Measurements on Fe2O(PO4) (I41/amd) find a volume of 11.13 Å³/atom (17 K, diffraction). With r2SCANh, we obtain for beta-Fe2O(PO4) an atomic volume of 11.1 Å^3/atom. Calculations on YRhInAl4 (P4/mmm) with SevenNet-l3i5 (machine-learned potential) yield an atomic volume of 19.1 Å^3/atom. With r2SCAN+rVV10, we obtain for C38H20N4O2 (P-1) an atomic volume of 9.7 Å^3/atom. In the lab, SrCl2 (Fm-3m) shows a volume of 28.23 Å³/atom (diffraction). With rev-vdW-DF2, we obtain for cubic strontium dichloride an atomic volume of 28.1 Å^3/atom. Measurements on CuSiF6·4H2O (P21/c) find a volume of 8.87 Å³/atom (296 K, diffraction). Calculations on CuSiF6·4H2O (P21/c) with r2SCAN+U+rVV10 yield an atomic volume of 8.4 Å^3/atom. With r2SCAN, we obtain for Rb2Rh2US6 (C2/m) an atomic volume of 24.3 Å^3/atom. With r2SCAN, we obtain for Sr3Zr2O6 (Cmc21) an atomic volume of 16.2 Å^3/atom. With r2SCAN, we obtain for Cu7GaAl4 (P-1) an atomic volume of 12.7 Å^3/atom. Calculations on HgCr2Se3S (Imm2) with r2SCAN yield an atomic volume of 21.8 Å^3/atom. In experiments on CsPbBr3 (Pm-3m), the volume is 40.45 Å³/atom (diffraction). With r2SCAN, we obtain for cubic CsPbBr3 (Pm-3m) an atomic volume of 41.9 Å^3/atom. Calculations on Mg2ScSn (P4/mmm) with PET-OMAD-S (machine-learned potential) yield an atomic volume of 21.1 Å^3/atom. With PBEsol, we obtain for MgSn4Te5 (I4/m) an atomic volume of 30.2 Å^3/atom. With r2SCAN, we obtain for Ta2Ru (I4/mcm) an atomic volume of 17.1 Å^3/atom. With r2SCAN, we obtain for Er3Fe2Si3 (Cmcm) an atomic volume of 18.2 Å^3/atom. With PET-MAD-S 1.6 (machine-learned potential), we obtain for GaAl6As5P2 (R3m) an atomic volume of 22.2 Å^3/atom. With r2SCAN, we obtain for SrCa4Co2N4 (P4/ncc) an atomic volume of 18.3 Å^3/atom. Calculations on WMoRu4Rh2 (Amm2) with PBEsol yield an atomic volume of 13.8 Å^3/atom. Calculations on Mn3Co3Si2 (R3m) with PBEsol yield an atomic volume of 10.7 Å^3/atom. With r2SCAN+U, we obtain for K2PuF6 (Immm) an atomic volume of 16.8 Å^3/atom. Calculations on Ba5Sb2P (C2/c) with r2SCAN+rVV10 yield an atomic volume of 42.4 Å^3/atom. Calculations on ordered Zr0.75Ti0.25Ru (Pmmm) with r2SCAN yield an atomic volume of 16.6 Å^3/atom. Experiment gives unstrained ZrSiO4 (I41/a) a volume of 9.81 Å³/atom (diffraction). With r2SCAN, we obtain for reidite (ZrSiO4) (I41/a) (+2.4% biaxial strain in the (001) plane) an atomic volume of 10.1 Å^3/atom. With PET-OMat-S (machine-learned potential), we obtain for CdIrNiGa (F-43m) an atomic volume of 14.9 Å^3/atom. With HISS, we obtain for Zr6FeSb2 (P-62m) an atomic volume of 21.0 Å^3/atom. With r2SCAN+rVV10, we obtain for Na2LiHoCl6 (R3) an atomic volume of 23.7 Å^3/atom. Calculations on CaFeTi2O6 (P42/nmc) with r2SCAN+U yield an atomic volume of 10.7 Å^3/atom. With PBEsol, we obtain for Li2InBr3 (P-4m2) (at 4 GPa) an atomic volume of 23.0 Å^3/atom. In the lab, CsAlF4 (Pnma) shows a volume of 17.42 Å³/atom (diffraction). Calculations on caesium tetrafluoroaluminate (CsAlF4) (Pnma) with r2SCAN yield an atomic volume of 17.5 Å^3/atom. In the lab, Bi2Mo3O12 (P21/c) shows a volume of 14.13 Å³/atom (296 K, diffraction). Calculations on dibismuth trimolybdenum dodecaoxide (Bi2Mo3O12) (P21/c) with HSE06 yield an atomic volume of 14.6 Å^3/atom. With PBEsol, we obtain for NbPt6Ga (P4/mmm) an atomic volume of 15.1 Å^3/atom. With r2SCAN, we obtain for PrNi2Sb2 (P4/nmm) an atomic volume of 19.9 Å^3/atom. Calculations on Sr3Al2O6 (R-3c) with r2SCAN yield an atomic volume of 15.3 Å^3/atom.